Calculated properties

anti-rutile dititanium nitride, -1.5% strain applied along the [110] axis; HSE; volume per atom: 12 Å^3/atom [experimental value: unstrained Ti2N (P42/mnm): volume = 12.37 Å³/atom (diffraction)]